DFT results

DFT-r2SCAN run on Pd6PtSi in R-3 finished: calculated band gap = 0.0 eV
DFT-HSE06 run on orthorhombic AlInZnF6 in Imma, no. 74 finished: calculated band gap = 5.0 eV
r²SCAN+rVV10 run on BaLa8 in C2/m finished: calculated band gap = 0.0 eV
vdW-DF3-opt2 run on ZnPd2Ba6, (11-20) thin film, ~8 Å thick, indexed on the ordered crystal's axes, outermost Ba replaced by Ca finished: calculated band gap = 0.0 eV
DFT-r2SCAN run on tetragonal Au2CuMg in P4/mmm, no. 123 finished: calculated band gap = 0.0 eV
DFT-HSE06 run on triclinic C14H19N in P-1, no. 2 finished: calculated band gap = 4.8 eV
DFT-r2SCAN run on orthorhombic NbGd3O7 in Cmcm, no. 63 finished: calculated band gap = 3.2 eV
DFT-HSE06 run on K2CoF6 in Fm-3m finished: calculated band gap = 3.8 eV
DFT-HSE06 run on Ce2CrN3 in Immm finished: calculated band gap = 0.0 eV
DFT-HSE06 run on RbAl3P6O20 in C2221 finished: calculated band gap = 7.5 eV
DFT-r2SCAN run on tetragonal Zn3Sc2Ca in P4/mmm, no. 123 finished: calculated band gap = 0.0 eV
DFT-HSE06 run on rhombohedral Bi2HgRb4 in R-3m, no. 166 finished: calculated band gap = 0.9 eV
PBEsol+D3 run on trigonal HgCd5Se6 in P3m1, no. 156 (remark: doubtful: the gap is so narrow that the bands may be crossed or inverted) finished: calculated band gap = 0.1 eV
DFT-HSE06 run on tetragonal ZnPdYGe2 in I-4m2, no. 119, with the lattice vectors of YPdZnSi2 finished: calculated band gap = 0.0 eV
r²SCAN+rVV10 run on C3H8BrNPd in P21/c finished: calculated band gap = 3.2 eV
DFT-HSE06 run on orthorhombic BaCoPO4F in P212121, no. 19 finished: calculated band gap = 4.8 eV
GW (G0W0@r²SCAN) run on K2NaSbSeS3 in Cm, start: r²SCAN finished: calculated band gap = 3.9 eV
BLYP run on tetragonal Cd2SiTe4 in I-42m, no. 121 finished: calculated band gap = 1.5 eV
DFT-r2SCAN run on Ba4ZrRu3O12 in R-3m finished: calculated band gap = 0.3 eV
DFT-HSE06 run on triclinic C13H15NO6 in P-1, no. 2 finished: calculated band gap = 3.7 eV
DFT-HSE06 run on Ni5FeO4(BO3)2 in Pmc21 finished: calculated band gap = 1.2 eV
DFT-HSE06 run on BaF2 in P4/nmm, -0.5% uniaxial strain along [110] finished: calculated band gap = 8.5 eV; vs lab value: unstrained BaF2 (Fm-3m): band gap 10.59 eV
M06-2X run on coronene (C24H12) finished: calculated band gap = 5.2 eV; vs lab value: C24H12 (P21/c): optical gap 2.8 eV (film, 100 nm, electron energy-loss spectroscopy)
DFT-HSE06 run on 2H delafossite AlAuO2 finished: calculated band gap = 1.8 eV